DFT results

1. rock-salt NbC: PET-OMAD-S (machine-learned potential) volume 11.0 Å³ per atom; vs experiment: volume = 11.16 Å³/atom (diffraction)
2. Li4BN2(N3) (space group P4/mmm, no. 123): r2SCAN volume 12.3 Å³ per atom
3. Rh8IrAg3Zn12 (space group I4/mmm, no. 139): PBEsol volume 13.5 Å³ per atom
4. α-AlH3: HSE06 volume 8.3 Å³ per atom; vs experiment: AlH3 (Pnnm): volume = 9.52 Å³/atom (293 K, diffraction)
5. NaN3 (space group R-3m), at 2.5 GPa: LDA volume 12.4 Å³ per atom
6. TaVMoC2 (space group R3m, no. 160): PET-OMat-S (machine-learned potential) volume 11.6 Å³ per atom
7. CaB2O4 (space group P2_1/c, no. 14): r2SCAN volume 9.0 Å³ per atom; vs experiment: CaB2O4 (Pccn): volume = 10.35 Å³/atom (diffraction)
8. Ga2HfSe4 (space group P3m1, no. 156): r2SCAN volume 26.4 Å³ per atom
9. CsInBr4 (space group I-4): r²SCAN+rVV10 volume 36.1 Å³ per atom
10. zinc-blende AlAs (space group F-43m, no. 216), +1% [111] uniaxial strain: GFN1-xTB (tight binding) volume 21.8 Å³ per atom; vs experiment: unstrained AlAs (F-43m): volume = 22.67 Å³/atom (diffraction)
11. Gd2AlBC2 (space group R-3m, no. 166): r2SCAN volume 14.3 Å³ per atom
12. stephanite (Ag5SbS4): HSE06 volume 22.0 Å³ per atom; vs experiment: volume = 20.80 Å³/atom (diffraction)
13. AlBN2 (space group P3m1, no. 156), +2.4% (10-10) biaxial strain: PBE volume 8.6 Å³ per atom
14. B2 KCl (space group Pm-3m): PET-OMAD-S (machine-learned potential) volume 26.1 Å³ per atom; vs experiment: KCl (Fm-3m): volume = 31.15 Å³/atom (diffraction)
15. KBa2Nb3O10 (space group Amm2): r2SCAN volume 15.2 Å³ per atom
16. RbSb3Te5 (space group Pnma, no. 62): r²SCAN+rVV10 volume 36.2 Å³ per atom
17. anatase TiO2: LDA volume 11.0 Å³ per atom; vs experiment: volume = 11.37 Å³/atom (298 K, diffraction)
18. fluorite-type LaH2 (space group Fm-3m): PBEsol volume 14.6 Å³ per atom; vs experiment: volume = 15.09 Å³/atom (diffraction)
19. AgAl (space group P2_13, no. 198): PBE volume 17.2 Å³ per atom; vs experiment: AgAl (R-3m): volume = 17.18 Å³/atom (diffraction)
20. ordered Mg0.5Zn0.5O (space group R-3m, no. 166), +1.5% (0001) biaxial strain: rigid-ion Morse (force field) volume 9.5 Å³ per atom
21. SrCaH2Br2 (space group P4mm): r2SCAN volume 20.7 Å³ per atom
22. K2NaIF2 (space group P4/mmm): r2SCAN volume 23.1 Å³ per atom
23. TbMnMoO6 (space group C2/m, no. 12): r²SCAN+U volume 11.7 Å³ per atom
24. SrBiO2I (space group Cmcm, no. 63): HSE06 volume 23.3 Å³ per atom; vs experiment: volume = 22.80 Å³/atom (diffraction)